Calculated properties

Calculations on MnNiY (Cmcm, #63) with r2SCAN yield a largest atomic magnetic moment of 3.52 Bohr magnetons, a μ_0M_s of 0.76 T, an abs(P(EF)) of 43 % and an energy by which FM order is favored over the best competing order of 25 meV per magnetic atom.

Calculations on chromium sesquiselenide (C2/m, #12) with r²SCAN+rVV10 (remark: the magnetic order is undecided) yield a largest atomic magnetic moment of 3.07 Bohr magnetons, a μ_0M_s of 0.69 T, an abs(P(EF)) of 98 % and an energy by which FM order is favored over the best competing order of 0.8 meV per magnetic atom. Experiment gives Cr2Se3 (R-3) an ordered moment of 2.6 μB (for Cr, 6.5 K, quoted from the magnetic structure study of Adachi et al.).

Calculations on Cl5K2Mn (Pnma, #62) with r²SCAN+U yield a largest atomic magnetic moment of 3.79 Bohr magnetons, a μ_0M_s of 0.00 T and an energy by which FM order is favored over the best competing order of -12 meV per magnetic atom.

With r²SCAN+rVV10, we obtain for Fe2S2Se (Imm2, #44) a largest atomic magnetic moment of 3.33 Bohr magnetons, a μ_0M_s of 0.00 T and an energy by which FM order is favored over the best competing order of -523.7 meV per magnetic atom.